| Crystal | Symmetry | Case | Method | Remark | Phonon-limited resistivity at 300 K [μΩ cm] | measured |
|---|---|---|---|---|---|---|
| fcc palladium | - | - | r²SCAN | - | 9.6 | resistivity 10.8 μΩ cm (fcc, 273 K) |
| Sn<sub>2</sub>Co | I4/mcm, tetragonal | - | GGA-PBEsol | - | 13.4 | - |
| Ta<sub>3</sub>WC<sub>2</sub> | P3m1, trigonal | - | GGA-PBEsol | - | 15.6 | - |
| L12 PtCu<sub>3</sub> | - | pressurized to 9 GPa | GGA-PBEsol | doubtful | 3.1 | PtCu3 (Pm-3m) at ambient pressure: resistivity 2.7 μΩ cm (298 K, ordered, phonon part only) |
| TaMo<sub>2</sub>CN<sub>2</sub> | P-6m2, hexagonal | - | GGA-PBEsol | - | 14.8 | - |
| Ti<sub>3</sub>N<sub>2</sub> | Immm, orthorhombic | - | r²SCAN | - | 26.5 | - |
| hexagonal WC | P-6m2 | at 5 GPa | r²SCAN | - | 12.0 | WC (P-6m2) at ambient pressure: resistivity 19 μΩ cm |
| delta-hafnium nitride | - | pressurized to 20 GPa | GGA-PBEsol | doubtful | 8.6 | HfN (cubic, Fm-3m) at ambient pressure: resistivity 33 μΩ cm (298 K) |
| Au<sub>2</sub>AgIn | P3m1, trigonal | - | GGA-PBEsol | - | 9.2 | - |
| cubic vanadium carbide | - | - | GGA-PBEsol | - | 28.1 | resistivity 150 μΩ cm |
| B2 TiOs | Pm-3m | - | GGA-PBEsol | - | 4.0 | - |
| CsCl-type YZn | - | +2% biaxial (001) strain at constant perpendicular cell length | GGA-PBEsol | - | 62.2 | unstrained YZn (β' (ordered beta-brass type), Pm-3m): resistivity 30 μΩ cm (single crystal, 298 K, approximate value) |
| diplatinum silicide (Pt<sub>2</sub>Si) | I4/mmm, tetragonal | sheared by +2.25% between the [100] and [001] axes | GGA-PBEsol | doubtful: the differences between the cells may be largely numerical noise or rounding | 4.2 | Pt2Si (I4/mmm): resistivity 35.2 μΩ cm (film, 295 K, four-point probe) |
| Pd<sub>2</sub>CuAu | P3m1, trigonal | lattice fixed to that of Pd<sub>2</sub>CuIn | GGA-PBEsol | - | 12.3 | - |
| PdAuSnSb | P3m1, trigonal | - | GGA-PBEsol | - | 14.6 | - |
| B2 ruthenium aluminide | - | biaxial ε<sub>∥</sub> = -0.75%, (111) plane | GGA-PBEsol | - | 6.5 | unstrained RuAl (Pm-3m): resistivity 14.3 μΩ cm (polycrystal, 300 K, van der Pauw) |
| Ag | Fm-3m | - | r²SCAN | - | 1.8 | resistivity 1.59 μΩ cm (DC) |
| LiMg2Ga | Fm-3m | - | GGA-PBEsol | - | 25.0 | - |
| fcc aluminum | - | -2% axial strain in the [001] direction | r²SCAN | - | 2.0 | unstrained Al (Fm-3m): resistivity 2.82 μΩ cm (300 K) |
| Li<sub>2</sub>ZnAl | F-43m, cubic | - | r²SCAN | - | 6.2 | - |
| HoZn | Pm-3m, cubic | - | r²SCAN | - | 45.2 | - |
| TiZr<sub>2</sub>N<sub>3</sub> | I4/mmm, tetragonal | - | GGA-PBEsol | - | 25.5 | - |
| WC-type molybdenum phosphide | - | pressurized to 8 GPa | GGA-PBEsol | - | 9.1 | - |
| hcp scandium | P6<sub>3</sub>/mmc, hexagonal | pressurized to 4.5 GPa | r²SCAN | - | 54.3 | Sc (P63/mmc) at ambient pressure: resistivity 56.2 μΩ cm (electrical conductivity) |